DFT results

Au₂NaSb [Fm-3m] by r2SCAN meta-GGA -> density of states within about 0.2 eV of the Fermi level 0.271 states/eV per atom, mean Fermi velocity 8.429 10⁵ m/s
HfSiC₂ [P-4m2] by PET-OMat-S+D3(BJ) (machine-learned potential) -> lowest optical phonon at the zone centre (negative if imaginary) 194.4 cm⁻¹
MoNbSe₄ [Pm] by r2SCAN+rVV10 -> density 6.56 g/cm³, energy above competing phases 13 meV/atom, cohesive energy 4.80 eV/atom
SnTh₂Po [P-6m2] by r2SCAN meta-GGA -> formation energy -0.69 eV per atom
half-Heusler TiNiSn [F-43m], at 7.5 GPa by DFT (PBE) -> hole mass (harmonic mean over directions) 0.916 m_e
GaLiTeS [I2₁2₁2₁] by HSE06 hybrid DFT -> calculated least direct gap 3.00 eV, calculated band gap with spin-orbit coupling 2.80 eV
ordered Ga₀.₅Al₀.₅Sb [P-4m2] by PET-OMat-S (machine-learned potential) -> volume 30.1 Å³ per atom
ordered In₀.₅Al₀.₅N [Cm] by HSE06 hybrid DFT -> calculated least direct gap 2.70 eV [measured: In0.5Al0.5N (alloy, wurtzite, P63mc): optical gap = 2.56 eV (film, sputtered on sapphire, degenerate n-type 10^20-10^21 cm-3, Burstein-Moss shifted)]
tetragonal LaC2 [I4/mmm], at 8 GPa by PET-OMat-S (machine-learned potential) -> lowest optical phonon at the zone centre (negative if imaginary) 302.9 cm⁻¹
SnPdTe [Pca2₁] by HSE06 hybrid DFT -> calculated band gap 0.00 eV
pyrophanite (manganese titanate) [R-3], transition: Néel by PBE force theorem, Monte Carlo -> Néel temperature by the force theorem 118 K [measured: Néel temperature = 64 K (ilmenite)]
hexagonal nickel selenide by TPSS -> volume 15.2 Å³ per atom [measured: volume = 15.51 Å³/atom (diffraction)]
TaO₄Cl [Pc] by r2SCAN+rVV10 -> formation energy -1.64 eV per atom
Ag₂Na [Fd-3m] by DFT (PBEsol) -> lowest optical phonon at the zone centre (negative if imaginary) 63.51 cm⁻¹, electron-phonon coupling constant λ 0.181, electrons' mean free path at 300 K 27.18 nm
GaCa [Cmcm] by r2SCAN meta-GGA -> phonon-limited resistivity at 300 K along the best direction in r2SCAN 21.42 μΩ cm, ratio of the highest to the lowest resistivity by direction in r2SCAN 4.4, phonon-limited resistivity at 77 K by Ziman's formula in r2SCAN 8.33 μΩ cm, rise of the phonon-limited resistivity with temperature at 300 K in r2SCAN 0.346 % per K, Drude lifetime of the electrons at 300 K in r2SCAN 6.9 fs, plasma energy in r2SCAN 4.19 eV
Ag₂SiS₃ [Cmc2₁] by r2SCANh -> formation energy -0.49 eV per atom
Li6O2ClBr [P4/mmm], +1.2% uniaxial strain along [001] by DFT (PBE) -> static dielectric constant 15.4
CsCl-type RuTi, at 6 GPa by LDA (VWN) -> density of states within about 0.2 eV of the Fermi level 0.274 states/eV per atom, mean Fermi velocity 6.885 10⁵ m/s
Sn₄MgTe₅ [P3m1] by HSE06 hybrid DFT -> calculated least direct gap 1.14 eV
NdRu2Rh2B4 [P-4] by r2SCAN+rVV10 -> density 8.82 g/cm³, energy above competing phases 10 meV/atom, states at Fermi level 0.53 per eV per atom
ordered Cs₀.₅K₀.₅ [Cmcm] by DFT (PBE) -> volume 95.0 Å³ per atom
NaHf2CO2 [P-3m1] by r2SCAN meta-GGA -> density 9.61 g/cm³, energy above competing phases 16 meV/atom, cohesive energy 6.78 eV/atom, states at Fermi level 0.14 per eV per atom
Cu₂CaNaP₂ [P-3m1] by anisotropic Eliashberg theory in r2SCAN -> superconducting temperature by anisotropic Eliashberg theory in r2SCAN 0.0 K
CdC2O4 [P21/c] by r2SCAN meta-GGA -> static dielectric constant 6.8
CaGaSiH [P3m1] by PET-OMAD-S (machine-learned potential) -> bulk modulus 56 GPa
Ir₂Ca₂Ge [C2/m] by r2SCAN meta-GGA -> density 8.50 g/cm³, energy above competing phases 251 meV/atom, cohesive energy 4.92 eV/atom, states at Fermi level 0.45 per eV per atom
aluminum vanadate (AlVO₄) [Cmcm] by HSE06 hybrid DFT -> calculated band gap 4.76 eV
HgMg₂Ra₃ [P-3m1] by DFT (PBEsol) -> net magnetic moment 0.00 μB per atom
VRbB₂O₆ [Cc] by r2SCAN meta-GGA -> volume 13.2 Å³ per atom
Ge2Si [I41/amd], +2% biaxial strain in the (001) plane by PET-OMAD-S (machine-learned potential) -> mean lattice thermal conductivity at 300 K 44.73 W/(m K), lattice thermal conductivity across the c axis at 300 K 51.64 W/(m K), lattice thermal conductivity along the c axis at 300 K 30.91 W/(m K), mean lattice thermal conductivity at 300 K with a single isotope of each element 52.55 W/(m K)
antifluorite sodium sulfide, -1.5% biaxial strain in the (110) plane by DFT (PBEsol) -> longitudinal speed of sound in a polycrystal 5.453 km/s, transverse speed of sound in a polycrystal 3.116 km/s, elastic Debye temperature 365.7 K
BaMgGa3 [I-4m2] by r2SCAN+rVV10 -> net magnetic moment 0.00 μB per atom